{"compound": "CoTe (cobalt(II) telluride)", "space_group": "P6₃/mmc", "method": "r2SCAN meta-GGA", "remark": "metallic, and in good metals electrons carry most of the heat", "B/G": 1.81, "longitudinal speed of sound [km s⁻¹]": 4.12, "transverse acoustic velocity [km s⁻¹]": 2.33, "mean acoustic wave velocity [km s⁻¹]": 2.59, "ΘD [K]": 290, "minimum phonon thermal conductivity [W/m-K]": 0.69}
{"compound": "chalcopyrite-type zinc tin antimonide", "method": "r2SCAN+rVV10", "B/G": 1.84, "longitudinal speed of sound [km s⁻¹]": 3.89, "transverse acoustic velocity [km s⁻¹]": 2.18, "mean acoustic wave velocity [km s⁻¹]": 2.43, "ΘD [K]": 230, "minimum phonon thermal conductivity [W/m-K]": 0.46, "experimental value": "longitudinal speed of sound 4.028 km/s (polycrystal, 295 K, ultrasonic pulse echo), transverse speed of sound 2.302 km/s (polycrystal, 295 K, ultrasonic pulse echo), mean speed of sound 2.558 km/s (polycrystal, 295 K, Debye average of pulse-echo speeds extrapolated to zero porosity), Debye temperature 243 K (polycrystal, from elastic constants, from pulse-echo speeds of sound extrapolated to zero porosity)"}